First-principles data

| formula | symmetry | case | lab value | theory | remark | result |
|---|---|---|---|---|---|---|
| L21 SnTiPd2 | - | - | - | r²SCAN | - | Pd 4d orbital occupancy per atom 9.3; Pd 4d-band center vs. EF (occupied states) -3.71 eV; Ti 3d orbital occupancy per atom 2.8; Ti 3d-band center vs. EF (occupied states) -2.15 eV; Sn 5s orbital occupancy per atom 1.3; Sn 5s-band center vs. EF (occupied states) -8.54 eV |
| ilmenite-type SnCdO3 | - | - | a = 5.453, c = 14.96 Å; SnCdO3 (perovskite type, Pnma): density = 7.615 g/cm³ (X-ray cell volume) | r²SCAN | - | unit cell dimension a 5.476 angstrom; c-axis lattice parameter 15.02 angstrom; theoretical density 7.129 g cm⁻³; ⟨dNN⟩ 2.087 angstrom |
| Mg2Pt2In intermetallic | P4/mbm | - | - | r²SCAN | - | optical dielectric constant (real part, 633 nm) -18; imaginary part of the dielectric constant at a wavelength of 633 nm 17 |
| Mn2Rb3I2Cl5 | I4/mmm | - | - | r2SCAN+U+rVV10 | - | formation energy -1.81 eV per atom |
| Ga4HgSb4Te (010) | Pmn2_1 | - | - | HSE06, as a correction to r2SCAN+rVV10 | - | surface HSE06 ionisation potential (IP) 4.76 eV; depth of the HSE06 conduction band edge below the vacuum level at the most stable surface 3.94 eV |
| Eu4OCl6 | P6_3mc | - | - | r2SCAN+rVV10 | - | magnetization M 2.55 Bohr magnetons per atom |
| a-C56H28Si11O5 (density 1.690 g/cm³) | - | - | - | r2SCAN+rVV10 | a learned potential made the glass | 300 K min. thermal conductivity (Cahill-Pohl) 1.4 W/(m K); Cahill–Pohl κ_min in the high-temperature limit 1.7 W/(m K); P-wave velocity VP 6.92 km/s; transverse acoustic velocity 3.96 km/s |
| Sn2ZrS2Se4 | Cm | ultrathin sheet, 1L | - | rVV10 | - | cleavage energy Ecl 0.35 J/m² |
| PuO4C | P6_3/mmc | - | - | r2SCAN shifted to the HSE06 gap | - | lowest photon energy with direct absorption coefficient α_dir ≥ 1 μm⁻¹ 3.89 eV; calculated absorption onset energy minus bandgap 0.63 eV; lowest photon energy with direct absorption coefficient α_dir ≥ 10 μm⁻¹ 3.93 eV; optical absorption coefficient for vertical transitions at a wavelength of 589 nm 0.00 per μm; limiting efficiency of a 0.5-micrometre-thick solar cell based on the direct absorption spectrum 0.3 % |
| strontium plutonium oxide (SrPu4O12) | C2/m | - | - | HSE | - | calculated minimum vertical gap between the valence and conduction bands 2.01 eV |
| 2D heterostructure BN/BiClTe | - | - | - | r2SCAN+rVV10 with HSE06 band edges | - | barrier height for electrons going from BiClTe to BN 3.34 eV |
| type-IV clathrate Si | P6/mmm | - | - | r²SCAN | - | rms atomic displacement of silicon per Cartesian direction at 0 K 0.049 angstrom |
| WCr intermetallic | Pm-3m | - | - | r²SCAN | - | magnetization M 0.03 Bohr magnetons per atom |
| MoPO4F | C2/m | temperature: 300 K | - | r2SCAN+U | - | cubic anharmonicity of the forces at classical thermal amplitudes as a percentage of the harmonic term 14; percentage contribution of four-phonon processes to the scattering of heat-carrying phonons 20; percentage contribution of tunneling to thermal conductivity 7 |
| barium calcium telluride (BaCa4Te5) | C2/m | (001) in-plane biaxial strain of -4.5%, no out-of-plane cell relaxation | - | GGA-PBEsol | - | lowest optical phonon frequency at Γ (imaginary shown as negative) 61.36 cm⁻¹; average ε∞ 7.353; directionally averaged long-wavelength refractive index 2.712 |
| ZrTiFe2 intermetallic | P4/mmm | - | - | r2SCAN + SOC | - | magnetic hardness parameter 1.99; theoretical (BH)_max 16 kJ/m³; magnetization due to electron spin 0.28 T |
| magnesium zinc nickel fluoride (MgZnNiF6) | P-31c | temperature: 300 K | - | r2SCAN+U | - | cubic anharmonicity of the forces at classical thermal amplitudes as a percentage of the harmonic term 20; percentage contribution of four-phonon processes to the scattering of heat-carrying phonons 5; percentage contribution of tunneling to thermal conductivity 8 |
| C16H11BrO | Pc | - | - | r2SCAN+rVV10 shifted to the HSE06 gap | - | lowest photon energy with direct absorption coefficient α_dir ≥ 1 μm⁻¹ 3.04 eV; calculated absorption onset energy minus bandgap 0.26 eV; lowest photon energy with direct absorption coefficient α_dir ≥ 10 μm⁻¹ 3.07 eV; optical absorption coefficient for vertical transitions at a wavelength of 589 nm 0.00 per μm; limiting efficiency of a 0.5-micrometre-thick solar cell based on the direct absorption spectrum 3.5 % |
| LaMg2Zn3 intermetallic | P6/mmm | - | - | r²SCAN | - | plasma frequency 4.16 eV; rms Fermi velocity ⟨v_F²⟩^(1/2) 5.83 ×10⁵ m/s; electrical resistivity times electron MFP 17.4 ×10⁻¹⁶ Ω m²; min. plasma freq. 3.99 eV; largest principal value of ωp 4.47 eV; ρλ product along the best axis 15.2 ×10⁻¹⁶ Ω m² |
| VIr in contact with α-Ga2O3(0001) | - | - | - | r²SCAN | - | specific interfacial energy 2.11 J/m² |
| 2H-MoSe2 | P63/mmc | Mo vacancy | - | HSE | - | ZPL position for electron capture by a center of charge 0 0.98 eV; structural relaxation energy after a defect of charge 0 captures an electron 0.12 eV; ⟨ħω⟩ (e⁻ capture, initial q = 0) 18 meV; HR factor S, lower limit (e⁻ capture, charge state 0) 6.5; classical NMP barrier (e⁻ capture, initial charge state 0) 1.56 eV; luminescence band maximum for radiative capture of an electron by the defect with charge 0 0.86 eV |
| barium strontium gold nitride (BaSrAuN) | Cmcm | - | - | r2SCAN+rVV10 | - | energy above the convex hull 0.0 meV atom⁻¹; atomisation energy per atom 3.96 eV per atom; theoretical density 7.26 g cm⁻³; ΔEf with SOC -0.743 eV per atom |
| potassium mercury fluoride (K5Hg3F12) | P-62m | - | - | HSE | - | magnitude of the largest Hg magnetic moment within atomic spheres 0.11 Bohr magnetons |
| barium strontium oxide (BaSr5O6) | C2/m | (010) slab, 11.0 Å slab | - | rigid-ion Morse (force field) | - | γ_surf 1.13 J/m² |
| Y2GeO4(CO3) | P-1 | - | - | r²SCAN | - | low-frequency dielectric constant 11.6 |
| CrVS4 | C2 | - | - | r2SCAN+rVV10 shifted to the HSE06 gap | - | real part of the refractive index at 589 nm with the electric field 37° off the a axis 3.09; RI at 589 nm (27° from the c axis) 3.57; RI at 589 nm (along b) 3.90 |
| amorphous Si3N4 | - | interstitial K, mean over sites | - | HSE | this method failed its lab check in oxides; a learned potential made the glass; the carrier often lies away from the defect | (0/+) thermodynamic transition level above the valence band edge 2.70 eV; (0/+) thermodynamic transition level below the conduction band edge 1.51 eV |
| calcium nickel oxide (CaNi2O4) | P2/c | - | - | harmonic phonons (r2SCAN, with PBEsol+U's Born charges) | - | r2SCAN zero-point vibrational energy 67.8 meV atom⁻¹; r²SCAN maximum phonon frequency ω_max 653 cm⁻¹; lowest cell-doubling phonon frequency (r2SCAN, negative if imaginary) 21 cm⁻¹; upper-to-lower edge frequency ratio of the lowest phonon band gap (r2SCAN, 1 if no gap) 1; volumetric heat capacity at 298 K in the harmonic approximation (r2SCAN) 2.83 MJ/(m³·K) |
| C16H14N2OS | P21 | - | - | r2SCAN+rVV10 | - | magnitude of CQ(S) 36.8 MHz; max. NQR freq. (S) 20.2 MHz |
| Ca2(C2O4)Cl2·2H2O | C2/m | hydrogen monovacancy | - | HSE | - | (0/+) thermodynamic transition level above the valence band edge 1.64 eV; (0/+) thermodynamic transition level below the conduction band edge 3.62 eV; (-/0) thermodynamic transition level above the valence band edge 1.84 eV; (-/0) thermodynamic transition level below the conduction band edge 3.42 eV |
| ZnCu2GeTe3S | Cm | zinc monovacancy, under the most favorable growth conditions for the defect | - | r2SCAN+rVV10 with HSE06 band edges | - | formation energy with the Fermi level at midgap 0.45 eV |
| Li4PdCrO6 | C2 | - | - | r²SCAN | - | mean atomic spin moment of chromium including its induced spin density 2 Bohr magnetons |